Fe3Al2Si3O12 (Ia-3d): theory against experiment

Shear modulus. Measurements give 95.2 GPa (almandine, 298 K, average over crystal directions), 98 GPa (garnet, 298 K) and 92.1 GPa (polycrystal, ultrasonic). Calculations give 90.1 GPa with PBE0, 87.9 GPa with B3LYP, 90 GPa with HSEsol, 96 GPa with r2SCAN+U, 81.9 GPa with DFT-LDA, 71.9 GPa with DFT (PBEsol) and 90 GPa with HSE06 hybrid DFT.